wurtzite GaN (#186)
functional: BEEF-vdW
G_iso: 104 GPa
E_iso: 258 GPa
polycrystalline Poisson's ratio ν: 0.238
elastic tensor component C11: 317 GPa
elastic tensor component C12: 106 GPa
elastic tensor component C13: 72.2 GPa
experiment: shear modulus = 121 GPa (hexagonal, Voigt average of measured single-crystal stiffnesses), Young's modulus = 308 GPa (single crystal), Poisson's ratio = 0.23 (wurtzite), C11 = 390 GPa (wurtzite), C12 = 145 GPa (wurtzite, single crystal, bulk), C13 = 106 GPa (wurtzite)

B2 TlCl
functional: LDA
G_iso: 14.0 GPa
E_iso: 37.3 GPa
polycrystalline Poisson's ratio ν: 0.335
elastic tensor component C11: 55.1 GPa
elastic tensor component C12: 29.0 GPa
elastic tensor component C13: 29.0 GPa
experiment: shear modulus = 9 GPa, Young's modulus = 25 GPa, Poisson's ratio = 0.33 (CsCl type, 300 K, Hill average from single-crystal constants, ultrasonic pulse), C11 = 40.3 GPa (cubic, single crystal, 298 K), C12 = 15.5 GPa (single crystal)

helvine (Be3Mn4Si3O12S)
functional: revTPSS
G_iso: 41.4 GPa
E_iso: 111 GPa
polycrystalline Poisson's ratio ν: 0.338
elastic tensor component C11: 157 GPa
elastic tensor component C12: 92.9 GPa
elastic tensor component C13: 92.9 GPa

tetragonal rutile SnO2
functional: rVV10
G_iso: 80.5 GPa
E_iso: 209 GPa
polycrystalline Poisson's ratio ν: 0.297
elastic tensor component C11: 207 GPa
elastic tensor component C12: 148 GPa
elastic tensor component C13: 125 GPa
experiment: shear modulus = 98 GPa (polycrystal, 293 K), Young's modulus = 263 GPa (298 K), Poisson's ratio = 0.29 (single crystal, Voigt-Reuss-Hill average of ultrasonic elastic constants), C11 = 261.7 GPa (single crystal), C12 = 177.2 GPa (single crystal), C13 = 155.5 GPa (cassiterite (rutile structure), 298 K)